compound  space group  system  experiment  theory  remark  calculated band gap [eV]
delafossite CuAlO2  R-3m  -  -  HSE  -  3.48
RbK3Cd2Sn2  Pm  -  -  HSE  -  0.34
Tl3Sm2DyS6  C2/m  -  -  HSE  4f levels left out  2.22
Ca2GeTe3  No. 164  -  -  HSE  -  2.13
As2BaCa2  No. 164  -  -  HSE  -  2.07
Ba2Bi3CaPd4  No. 115  -  -  r2SCAN+rVV10  -  0.00
NaGa3Te5  R32  -  -  HSE  -  1.87
Cd3Se7Zn4  No. 146  -  -  r2SCAN+rVV10  -  1.43
FeGa3  P42/mnm  -  -  B3LYP  -  1.43
tetrataenite (FeNi)  -  +1.5% [100] uniaxial strain  -  r²SCAN  -  0.00
perovskite EuO3Sc  -  -  -  HSE  -  3.07
orthorhombic CuSe2  -  -  CuSe2 (Pa-3): band gap = 0 eV (a metal, no gap)  HSE  -  0.00
GeO16Pb7  No. 71  -  -  HSE  -  0.21
PbS2  No. 58  -  -  TASK  -  1.47
BRh2  No. 136  -  -  HSE  -  0.00
S6Se4Sn3V2  No. 156  +3% [11-20] uniaxial strain  -  SCAN+rVV10  -  0.00
Cu3SSe  No. 40  -  -  r²SCAN  -  0.00
MoReS4  No. 8  -  -  HSE03  -  0.65
HfN4ScTi2  No. 10  -  -  HSE  -  0.00
MnO8PuSc2  No. 65  -  -  r²SCAN  -  0.51
PbSe  No. 166  -  PbSe (Fm-3m): band gap = 0.15 eV (12 K, laser emission)  HSE  -  0.70
lime (CaO)  -  -  band gap = 7.0 eV (NaCl type, approximate value)  B3LYP  -  5.67
STeTi  No. 12  -  -  N12-SX  -  0.00
BaO2PU  No. 63  -  -  HSE  -  1.32